First-principles data

Compound, Space group, Case, Functional, Remark, Result, measured
NiPdBr6, No. 148, -, LDA+U, not the ground state, maximum local spin moment 1.540 μB, -
Sc3Te4, No. 55, -, r2SCAN+rVV10, -, mean Bader atomic volume of scandium 12.0 Å^3; mean Bader atomic volume of tellurium 40.8 Å^3, -
Np2Cs5F12, No. 12, -, HSE06 hybrid DFT, -, theoretical minimum direct band gap 0.24 eV, -
LaTe2S, No. 63, -, r2SCAN+rVV10, -, E_exfol 24.0 meV/Å^2; E_exf per atom 54 meV per atom; monolayer density of states at the Fermi level 0.16 per eV per atom; single-layer work function Φ 4.85 eV; monolayer thickness excluding van der Waals radii 8.86 Å, -
VSb3S6, P21/m, -, r2SCAN+rVV10, the magnetic order is undecided, maximum on-site magnetic moment 1.69 μB; saturation magnetization 0.10 T; min(E_non-FM) − E_FM 0.0 meV per magnetic atom, -
ZrMgO3, No. 148, -, r2SCAN meta-GGA, -, NN Zr–O separation 2.03 Å; NN Mg–O separation 2.09 Å, -
CuGdS2, No. 14, -, HSE06 hybrid DFT, -, volume per atom 19.1 Å^3/atom, volume 18.79 Å³/atom (diffraction)
SnNiOS, No. 2, -, r2SCAN shifted to the HSE06 gap, -, refractive index extrapolated to infinite wavelength 3.12; electronic dielectric constant 9.72; 589 nm refractive index 4.18; long-wavelength birefringence 0.327; double refraction for 589 nm light 1.024; direct optical absorption onset E_onset at 1 μm⁻¹ 1.94 eV, -
GaCo5 (11-2), No. 12, -, RPBE, -, ΔE_O (RPBE) -0.009 eV, -
SnPd4La2Ge3, No. 115, -, r2SCAN meta-GGA, -, N(E_F) 0.60 per eV per atom, -
PtFe2Ba4O10, No. 64, -, r2SCAN+U, -, heat of formation -2.21 eV per atom, -
C14H12BrN5O2, No. 2, -, r2SCAN+rVV10, -, Br-site V_zz 5.33 ×10²¹ V/m²; EFG asymmetry (Br) 0.91; abs(C_Q) for Br 39.8 MHz; Br NQR frequency ν_NQR (highest line) 22.5 MHz, -
FeVSi, No. 62, -, r2SCAN meta-GGA, -, PDOS(E_F) of vanadium 3d orbitals per eV per atom of V 0.87; PDOS(E_F) of iron 3d orbitals per eV per atom of Fe 0.53; PDOS(E_F) of silicon 3p orbitals per eV per atom of Si 0.082, -
GaSc3N4, No. 65, -, r2SCAN meta-GGA, -, lowest zone-center optical phonon frequency (negative if imaginary) 89.59 1/cm; mean κ_lat (T = 300 K) 6.020 W/m·K; average κ_L at 300 K (isotopically pure) 6.026 W/m·K, -
NiCrHf2, No. 123, -, r2SCAN meta-GGA, -, real part of the relative permittivity at 633 nm 1.2; imaginary dielectric function ε_2(633 nm) 18, -
Pd2IrHf, No. 123, -, r2SCAN meta-GGA, -, PDOS(E_F) of hafnium 5d orbitals per eV per atom of Hf 0.25; PDOS(E_F) of iridium 5d orbitals per eV per atom of Ir 1.15; PDOS(E_F) of palladium 4d orbitals per eV per atom of Pd 0.59, -
BiTe, No. 225, -, r2SCAN+rVV10, -, ratio of the second-largest to the largest principal plasma energy 1; solar-weighted absorptance of a planar surface 10 %; visible light transmission (VLT) at 10 nm film thickness 33 %; plasmonic quality factor −ε_1/ε_2 at 633 nm 3.37; spectral reflectance at 633 nm 88 %; absolute reflectance anisotropy between polarizations at 633 nm 0 points, -
amorphous Ge34Se66, -, -, r2SCAN+rVV10, a learned potential made the glass; its conductivities tend to be high, Cahill-Pohl minimum thermal conductivity at 300 K 0.27 W/m·K; high-temperature limit of the Cahill-Pohl minimum thermal conductivity 0.27 W/m·K; longitudinal sound velocity 2.26 km/s; shear-wave velocity V_S 1.22 km/s, -
BaAgSF, P4/nmm, Ni on Ag's site, r2SCAN with HSE06 band edges, further charges may be stable, (2+/+) defect level below the bottom of the conduction band 2.34 eV; (+/0) defect level above the top of the valence band 1.24 eV; donor ionization energy (+/0) 1.28 eV; acceptor ionization energy (0/-) 2.04 eV; (0/-) defect level below the bottom of the conduction band 0.48 eV, -
BiGa2P, No. 122, -, r2SCAN+rVV10, -, net magnetization 0.00 μ_B/atom, -
ScCu3Ba4O9, No. 223, -, r2SCAN meta-GGA, -, real part of the relative permittivity at 633 nm 2.5; imaginary dielectric function ε_2(633 nm) 1.4, -
stannite GaZn2CuS4, -, "neutral copper vacancy, Cu-rich", r2SCAN+rVV10, -, ΔE_f 0.94 eV, -
SnInAgY, No. 47, -, r2SCAN meta-GGA, -, In 5p orbital occupancy per atom 2.1; occupied In 5p band center relative to the Fermi level -3.06 eV; Sn 5s orbital occupancy per atom 1.4; occupied Sn 5s band center relative to the Fermi level -7.50 eV; Sn 5p orbital occupancy per atom 2.8; occupied Sn 5p band center relative to the Fermi level -2.85 eV, -
V3RbCs2F12, No. 2, -, r2SCAN+U shifted to the HSE06 gap, -, refractive index extrapolated to infinite wavelength 1.52; electronic dielectric constant 2.30; 589 nm refractive index 1.53; long-wavelength birefringence 0.046; double refraction for 589 nm light 0.043; Abbe coefficient 36, -
Mg2ZnO3, Cc, -, r2SCAN meta-GGA, signs depend on the cell's orientation, piezoelectric matrix element d11 (strain-charge form) 4.1 pC/N; piezoelectric matrix element d12 (strain-charge form) -4.1 pC/N; piezoelectric matrix element d13 (strain-charge form) 0.0 pC/N; piezoelectric matrix element d15 (strain-charge form) 5.5 pC/N; piezoelectric matrix element d24 (strain-charge form) 5.9 pC/N; piezoelectric matrix element d26 (strain-charge form) -7.9 pC/N, -
Nb2MnCa2O8, No. 15, -, r2SCAN+U, -, net magnetization 0.00 μ_B/atom, -
tetragonal scheelite BiVO4, I41/a, -, sX-LDA, -, photon energy at which the absorption coefficient reaches 10 μm⁻¹ 3.303 eV; spectral reflectance at 589 nm 19.96 %; 589 nm refractive index 2.615; imaginary refractive index (589 nm) 0.000; 193 nm refractive index 2.637; imaginary refractive index (193 nm) 1.344, "BiVO4 (phase not stated): refractive index 2.45 (single crystal, at 670 nm, mean refractive index)"
ZnRhSc2 (110), No. 225, 11.5 Å film, rMS-RPBEl, -, WF 3.50 eV, -
monazite-type CaSeO4, -, hole carriers, HSE06 + SOC, "The holes are so heavy that they may hop rather than move in bands, which the calculation assumes", 900 K Seebeck coefficient when doped to 1e+18 carriers per cubic centimeter 863 uV/K; 900 K Seebeck coefficient when doped to 1e+19 carriers per cubic centimeter 664 uV/K; 900 K Seebeck coefficient when doped to 1e+20 carriers per cubic centimeter 466 uV/K; 900 K Seebeck coefficient when doped to 1e+21 carriers per cubic centimeter 268 uV/K, -
Ag3PS4, No. 215, -, PET-OMAD-S (machine-learned potential), -, longitudinal acoustic velocity (polycrystalline average) 4.307 km/s; transverse acoustic velocity v_T in polycrystalline form 1.970 km/s; elastic-constant Debye temperature T_D 240.0 K, -
AgBF4 (100), No. 62, "top layer F, then 2 F (out of 3 F), B, F (out of 3 F), Ag and F, from the bulk band edges", HSE06 hybrid DFT, -, surface ionization energy 10.47 eV, -
SrB5O7F3, No. 36, -, r2SCAN meta-GGA, -, c_V(298 K) 0.707 J g⁻¹ K⁻¹, -